Formula, Symmetry, Case, Theory, Remark, Result, experimental value
YCrO3, Pnma, "(121) surface, ending in O over 3 O, from the bulk band edges", HSE06, -, surface ionisation energy 6.70 eV, -
Y2SnC, "P63/mmc, No. 194", -, LDA, -, density of states N(E) averaged over approximately EF ± 0.2 eV 0.380 states/eV per atom, -
CaZr2Ir3, "P4/mmm, No. 123", -, r2SCAN, -, spectral width of the indefinite-permittivity range 0.00 eV; average imaginary part of the interband relative permittivity (800–2500 nm) 37, -
SrCaZnSbP, "Cmc21, No. 36", temperature: 300 K, r2SCAN+rVV10, -, third-order force as a percentage of the second-order force for classical thermal displacements 19; percent of heat-carrying phonon scattering due to four-phonon processes 9; off-diagonal contribution to lattice thermal conductivity in percent 6, -
Nb2PtZn3, P63/mmc, -, r2SCAN, -, plasma energy ħω_p 3.19 eV; RMS Fermi velocity 3.03 ×10⁵ m/s; ρ·λ 16.8 ×10⁻¹⁶ Ω m²; smallest principal plasma frequency 2.95 eV; maximum plasma frequency 3.62 eV; product of resistivity and electron mean free path along the most favourable axis 12.6 ×10⁻¹⁶ Ω m², -
Ti4Cu3Hg, "I4/mmm, No. 139", -, BEEF-vdW, -, density of states N(E) averaged over approximately EF ± 0.2 eV 1.257 states/eV per atom, -
Y2SnN, "P63/mmc, No. 194", -, r2SCAN, -, average Bader volume of Y 15.6 Å3; average Bader volume of Sn 35.2 Å3; average Bader volume of N 16.7 Å3, -
Ga4AlBAs6, "P3m1, No. 156", -, PBEsol, -, frequency of the lowest Γ-point optical mode (negative values denote imaginary frequencies) 39.46 cm^-1, -
Bi2Ta3Se6, "P63/mcm, No. 193", -, r2SCAN+rVV10, -, Re εr at 633 nm wavelength 7.0; imaginary relative permittivity (2nk) at 633 nm 10, -
Ba2RuIrSi2, "P-4m2, No. 115", -, r2SCAN+rVV10, -, elastic stiffness C11 126 GPa; elastic stiffness C12 35.2 GPa; elastic stiffness C13 12.1 GPa; elastic stiffness C33 24.4 GPa; elastic stiffness C44 7.3 GPa; elastic stiffness C66 65.6 GPa, -
ZnBeGe2N4, "I-4, No. 82", H interstitial (H_i), HSE06, -, (1+/1-) defect level above the top of the valence band 3.23 eV; (1+/1-) defect level below the bottom of the conduction band 0.59 eV, -
Ba2SrAs2, P-3m1, "+1.5% biaxial strain in the (0001) plane, other dimensions held", LDA, -, frequency of the lowest Γ-point optical mode (negative values denote imaginary frequencies) 71.14 cm^-1, -
ZnSnAsP, "I212121, No. 24", -, r2SCAN, -, "κ_lat along the a axis at 300 K from the phonon Boltzmann equation in r2SCAN 24.03 W m-1 K-1; b-axis κl at T = 300 K obtained by solving the BTE with the r²SCAN functional 25.03 W m-1 K-1; κph ∥ c (300 K, BTE, r2SCAN) 22.66 W m-1 K-1; κ-weighted median phonon MFP (r2SCAN, BTE, 300 K) 695.0 nm; Tr(κL)/3 of the isotopically pure material at 300 K (BTE, r2SCAN functional) 24.71 W m-1 K-1; Γ_4ph/Γ_total of heat-carrying phonons at 300 K (r2SCAN, BTE) 10.6 %", "ZnSnAsP (alloy, I-42d): thermal conductivity = 2.3 W/(m K) (300 K, flash thermal diffusivity)"
Zr2NiGe, "P21/m, No. 11", -, r2SCAN, -, interband contribution to ε2 at 0.5 eV 79; interband contribution to ε2 at 0.75 eV 39; interband contribution to ε2 at 1 eV 23; interband contribution to ε2 at 1.25 eV 22; interband contribution to ε2 at 1.5 eV 21; interband contribution to ε2 at 2 eV 15, -
MoNiRu, "P21/m, No. 11", -, r2SCAN, -, ρλ along the worst axis 11.8 ×10⁻¹⁶ Ω m², -
Cd2ZrSnO6, R3, -, r2SCAN, -, E_above_hull 32 meV per atom; E_coh per atom 4.99 eV/atom; calculated density 6.95 g/cc; SOC-corrected formation energy -2.172 eV/atom, -
ScVO2(SeO3)2, P21/c, -, r2SCAN, without LO-TO splitting, highest optical phonon frequency at Γ 1056 cm^-1, -
antiperovskite Fe3AgN, -, -, r2SCAN, -, net spin moment 1.62 μB/atom, -
C18H16Cl2N4O2Te2, "P-1, No. 2", -, r2SCAN+rVV10, -, calculated band gap 1.53 eV, -
Sc4Ni3Zn, "P4/mmm, No. 123", -, r2SCAN, -, elastic stiffness C11 166 GPa; elastic stiffness C12 73.6 GPa; elastic stiffness C13 81.2 GPa; elastic stiffness C33 155 GPa; elastic stiffness C44 50.4 GPa; elastic stiffness C66 40.7 GPa, -
Ca2CdSeO6, "R-3, No. 148", -, CHGNet 0.3.0+D3(BJ) (machine-learned potential), -, volume per atom 12.2 Å³ per atom, -
CsLiPaSe3, "Cmcm, No. 63", -, r2SCAN+rVV10, -, electron effective mass along the a axis 3.7 mₑ; electron effective mass along c 12 mₑ; conduction-band effective mass along b 36 mₑ, -
RbAgZrS3, "P21/m, No. 11", -, HSE06, -, calculated band gap 1.68 eV, -
Ba4CaGe, P4/nmm, -, r2SCAN, -, calculated density 3.71 g/cc; E_coh per atom 2.60 eV/atom; density of states at the Fermi level 0.60 per eV per atom, -